DFT results

DFT-r2SCAN gives Pt₅Cu₄Sb (space group C2/m) a D_calc of 15.45 g cm⁻³, a cohesive energy of the solid of 4.77 eV/atom and an electronic density of states at the Fermi level N(EF) of 0.359 per eV per atom. DFT-r2SCAN predicts that ScAlN₂ (space group P4/nmm) (biaxially strained by +1.6% in the (001) plane) has a unit-cell parameter a of 3.131 angstrom, a length of lattice vector c of 8.356 angstrom, a D_calc of 4.053 g cm⁻³, an average nearest-neighbor distance ⟨dNN⟩ of 1.988 angstrom, a d_min(Sc–first shell) of 2.112 angstrom and a distance from Sc to its farthest first-shell neighbor of 2.314 angstrom. DFT-r2SCAN gives β-silver iodate an electronic part of the relative permittivity (εel) of 4.72. DD-r2SCANH with spin-orbit coupling gives I-AuBr (space group I41/amd) a calculated band-gap energy of 2.74 eV. PBEsol with the coupling to phonons gives IrBe2 (space group I4/mmm) an electronic specific heat coefficient γ of 1.94 mJ/(mol K²). PET-OMAD-S (machine-learned potential) gives W2O3Se3 (space group Cmmm) a softest optical mode frequency at q = 0 (negative if unstable) of -29.21 cm-1. DFT-r2SCAN gives MoPt2-type VPt2 (space group Immm) a D_calc of 16.95 g cm⁻³ and an electronic density of states at the Fermi level N(EF) of 0.65 per eV per atom. r2SCAN with spin-orbit coupling predicts that PbZn₄Te₅ (space group P3m1) has a coefficient of the k-linear term in the valence-band-edge spin splitting calculated with r2SCAN of 0.90 eV Å and a valley splitting Δv of the valence band edge at the r²SCAN level of 0.000 meV. DFT-r2SCAN gives KAuS₂ (space group Pbam) (ISPIN = 1) a compression modulus of 26 GPa. HSE06+D3 gives FrLu₂BiSe₆ (space group Cm) a magnetization M of 0.00 Bohr magnetons per atom. r2SCAN+rVV10 predicts that K₃As₇ (space group P3̄) has a calculated band-gap energy of 1.89 eV. DFT-r2SCAN gives AgPdF₆ (space group P1̄) a mean atomic volume of 13.3 Å^3/atom. DFT-PBEsol predicts that vanadium nitride (VN) (space group P6̄m2) (at the lattice parameters of TaN) (remark: doubtful) has an average DOS within approximately ±0.2 eV of the Fermi level of 0.185 states/eV per atom. DFT-r2SCAN predicts that TaNbCN (space group P3m1) (on the lattice of TaMoCN) has a calculated band-gap energy of 0.00 eV. DFT-r2SCAN predicts that RhIrGa₂ (space group Fm3̄m) has a ΔE for Ga(s) release of 0.89 eV/atom. DFT-r2SCAN gives NaScGeO₄ (space group Pnma) (temperature: 300) a max. principal κL (300 K, BTE, r2SCAN) of 6.04 W/m-K, a κL (avg., isotopically pure, 300 K, r2SCAN-BTE) of 4.22 W/m-K, a r2SCAN BTE 4ph share of heat-carrying phonon scattering at T = 300 K of 8 % and a MFP below which phonons contribute 50% of κ_lat at 300 K (r²SCAN, BTE) of 19.3 nm. When ZrH2 (I4/mmm) is measured, the volume is 9.13 Å³/atom (diffraction). DFT (LDA) predicts that ε-ZrH2 (space group I4/mmm) has a mean atomic volume of 8.8 Å^3/atom. In the lab, Sn (Fd-3m) shows a volume of 34.19 Å³/atom (diffraction). PET-OMAD-S (machine-learned potential) gives diamond cubic tin a mean atomic volume of 34.8 Å^3/atom. r2SCAN with independent particles and HSE06's gap, at long wavelengths gives Sb4O5Br2 (space group P21/c) an independent-particle birefringence Δn in the long-wavelength limit of 0.110 and a long-wavelength refractive index (IPA) of 2.20. Experiment gives NaBr (Fm-3m) a volume of 26.65 Å³/atom (305 K, diffraction). DFT-PBE predicts that rock-salt sodium bromide has a mean atomic volume of 27.6 Å^3/atom. DFT-r2SCAN gives Ta₆Si₃B (space group P6₃/mcm) a D_calc of 12.41 g cm⁻³, an energy relative to competing phases of 480 meV atom⁻¹, a cohesive energy of the solid of 7.03 eV/atom and an electronic density of states at the Fermi level N(EF) of 0.54 per eV per atom. DFT-r2SCAN gives ZrTi3Be3Si3 (space group Amm2) a D_calc of 4.20 g cm⁻³, an energy relative to competing phases of 34 meV atom⁻¹, a cohesive energy of the solid of 5.15 eV/atom and an electronic density of states at the Fermi level N(EF) of 0.44 per eV per atom. r2SCAN+rVV10 predicts that Gd(NH₂)₃ (space group P6₃22) has a maximum local magnetic moment of 6.90 μ_B, a magnetisation μ0M of 0.00 T and an energy gain of the FM state over the most stable alternative spin configuration of -1 meV per magnetic atom. DFT-PBEsol predicts that hexagonal palladium monotelluride (ε = -3.6% along [0001], all other strain components zero) has an average nearest-neighbor distance ⟨dNN⟩ of 2.731 angstrom, a d_min(Te–first shell) of 2.756 angstrom and a distance from Te to its farthest first-shell neighbor of 2.756 angstrom. Experimentally, unstrained SiO2 (amorphous) has a Debye temperature of 491 K (298 K, from elastic constants, from room-temperature elastic data). Experimentally, unstrained SiO2 (amorphous, fused quartz) has a transverse speed of sound of 3764 m/s, or 3.764 km/s. DFT-PBEsol gives β-cristobalite silica (space group I4̄2d) (biaxially strained by +0.75% in the (001) plane) a transverse acoustic velocity vT in polycrystalline form of 3.661 km s⁻¹ and a θD^el of 477.6 K. HSE06@PBE predicts that ZrSiC₂ (space group R3m) (ε_[0001] = +0.75%, uniaxial) has a calculated band-gap energy of 1.76 eV. DFT-PBE predicts that fluorite-type PtSn₂ (ε_[111] = -1.5%, uniaxial) has an average DOS within approximately ±0.2 eV of the Fermi level of 0.344 states/eV per atom and an average electron speed at the Fermi level of 8.773 10⁵ m/s. DFT-r2SCAN predicts that Rb₇CaLu₆F₂₇ (space group Imm2) has a mean atomic volume of 19.9 Å^3/atom. DFT-HSE06 predicts that MgIn₂Te₃I₂ (space group P3m1) has a calculated band-gap energy of 1.29 eV. the learned potential PET-MAD, at its own relaxed structure and not DFT's gives HfTc4Ga (space group Cmmm) a MLIP-relaxed volume of 15.06 Å^3/atom, a formation energy from a machine learning potential at its own optimized geometries of -0.435 eV/atom and a ΔE_MLIP vs. competing phases (all phases MLIP-relaxed) of -114 meV atom⁻¹. DFT-HSE06 gives Sr₂PbSe₃ (space group P3̄m1) a calculated minimum direct band gap of 2.36 eV. PBEsol with the coupling to phonons gives rock-salt LuS (space group Fm-3m) an electronic specific heat coefficient γ of 3.26 mJ/(mol K²).